Computed values

BeC₄O₄ [I4̄, #82] by r²SCAN → magnetic moment 0.0 μB per atom
NaHSe [R3m, #160], temperature: 300, carriers: holes, doping: 19 by AMSET in r2SCAN with spin-orbit coupling → AMSET thermopower at 300 K for 10¹⁹ cm⁻³ hole doping 283 μV/K
Ni-Ga compound Ni₃Ga [Pm3̄m, #221] by PBE → bulk modulus 181 GPa
strontium copper oxide SrCu₃O₄ [Cmmm, #65] by r²SCAN → magnetic moment 0.0 μB per atom
CdZnGe2O6 [R3] by PBE → theoretical energy gap 1.5 eV
rubidium fluoride RbF [F4̄3m, #216] by r2SCAN, with polar phonons by Feynman's polaron → electron large-polaron effective mass 1.881 m_e
iron tungsten chloride FeWCl₆ [Cc, #9] by r2SCAN+U+rVV10 → crystallographic density Dx 3.97 g/cm^3
ZnTe containing 10^18 Li atoms/cm³, grown at 925 °C and anion richness 1 (0 = anion-poor, 1 = anion-rich) by VASP (PBEsol with hybrid band edges) → common logarithm of the number of holes per cubic centimeter 17.94, log10 dopant solubility [cm^-3] 20.95, dopant supersaturation -0.672 eV
AlB2-type MoB₂ by PBE+rVV10L → density of states within about 0.2 eV of the Fermi energy 0.497 states/eV per atom, average vF 6.427 10⁵ m/s, intraband plasma frequency ωp (isotropic average) 8.167 eV, intraband plasma frequency ωp (E ∥ ab) 7.852 eV, intraband plasma energy for polarisation parallel to the c axis 8.763 eV, orientationally averaged ρλ figure of merit 5.221 10⁻¹⁶ Ω m²
YCuOSe [P4/nmm] by r2SCAN+rVV10 → shear modulus of elasticity 42 GPa, Young's modulus 110 GPa
trigonal LaSc₃B₄O₁₂ by r²SCAN → magnetic moment 0.0 μB per atom
yttrium gold oxide YAuO₂ [P6₃/mmc, #194] by r2SCAN+rVV10 → atomic volume 16 Å³ per atom
SrAg3 [Pm-3m] by PBE → density of states within about 0.4 eV of the Fermi energy 0.446 states/eV per atom
ordered Rb₀.₅Li₀.₅Au₂ [Cmmm, #65] by r²SCAN → crystallographic density Dx 11.37 g/cm^3, electronic DOS g(EF) 0.243 per eV per atom
Li-Ni-Sn compound LiNi₂Sn [Fm3̄m, #225] by PET-OMat-S (machine-learned potential) → bulk modulus 111 GPa
strontium lanthanum gallium oxide SrLa₂Ga₂O₇ [I4/mmm, #139] by r2SCAN, of the electrons alone, at long wavelengths → refractive index 2.076, optical birefringence 0.020
FeLaO₃ perovskite [Pnma, #62], double counting: following, kelvin: 600 by PBEsol+DMFT at 600 K, paramagnetic → Eg (DMFT, paramagnetic) 2.9 eV, largest long-lived local moment along one axis in paramagnetic DMFT 4.6 μB, maximum DMFT instantaneous local moment √⟨m_z²⟩ 4.67 μB
gadolinium copper silicide Gd₃CuSi₃ [Imm2, #44] by r²SCAN → maximum atomic magnetic moment μ_max 7.25 μB, magnetization 1.81 T, magnitude of the spin polarisation P at the Fermi energy 29 %, E(lowest non-FM order) − E(FM) 10 meV per magnetic atom
lithium vanadium oxide LiV₂O₄ [Imma, #74] by r2SCAN+U → spin polarisation of the current along its most favourable direction 0.0 %, max. AM spin splitting 0.00 eV, average altermagnetic spin splitting 0.000 eV
Mo₃Mn₂O₉F₄ [P1, #1] by r2SCAN+U → crystallographic density Dx 4.15 g/cm^3, E_compound − E_competing phases 59 meV/atom
zinc-blende ZnSe by PBE → energy relative to wurtzite -4.52 meV/atom
half-Heusler AlLiSi, under 2.5 GPa by PBEsol → lowest zone-center optical phonon frequency (negative if imaginary) 364.2 cm⁻¹
YbCdPb [P-6m2] by BEEF-vdW → crystallographic density Dx 9.34 g/cm^3, electronic DOS g(EF) 0.65 per eV per atom
lanthanum iron oxide La₄Fe₃O₁₂ [C2, #5] by r2SCAN+U → crystallographic density Dx 5.75 g/cm^3, E_compound − E_competing phases 188 meV/atom
lead zinc tin oxide PbZn₄Sn₃O₁₂ [R3c, #161] by r2SCAN+rVV10 → atomic volume 11 Å³ per atom
GaAgP₂Se₆ [P3̄1c, #163], start: r²SCAN by G0W0@r2SCAN → minimum direct gap from r²SCAN-based G₀W₀ 1.49 eV, energy of the minimum direct gap above Eg in r²SCAN-based G₀W₀ 0.06 eV; vs expt.: GaAgP2Se6 (α, orthorhombic, Pbca): band gap = 2.6 eV
potassium silver chloride K₃AgCl₄ [R3m, #160] by r2SCAN+rVV10 → E_form -1.8 eV atom⁻¹
rubidium niobium chloride Rb₂NbCl₆ [I4/mmm, #139] by r²SCAN → bulk modulus 14 GPa
CdI2-type SiS₂ [P3̄m1, #164] by a fit to the RPA's screening (on r2SCAN's bands) → inverse screening radius 1.32 Å⁻¹
IrSI [Pnma, #62] by r2SCAN+rVV10 → magnetic moment 0.0 μB per atom
lead oxide PbO [Pmn2₁, #31] by HSE06+D3 → theoretical smallest direct gap 2.83 eV, crystallographic density Dx 10.22 g/cm^3, E_compound − E_competing phases 44 meV/atom; vs expt.: PbO (P4/nmm): smallest direct gap = 2.84 eV (300 K, optical absorption); PbO (litharge, α, P4/nmm): density = 9280 kg/m³
Y3Se4 [Pm-3m] by r2SCAN+rVV10 → lowest Drude plasma frequency in any crystal direction 3.73 eV, largest principal value of the plasma frequency tensor 3.73 eV, rms Fermi velocity 8.11 10⁵ m/s, resistivity–MFP product 28.8 10⁻¹⁶ Ω m², minimum ρλ over the transport axes 28.8 10⁻¹⁶ Ω m², resistivity scaling figure of merit ρ0 × λ (worst axis) 28.8 10⁻¹⁶ Ω m²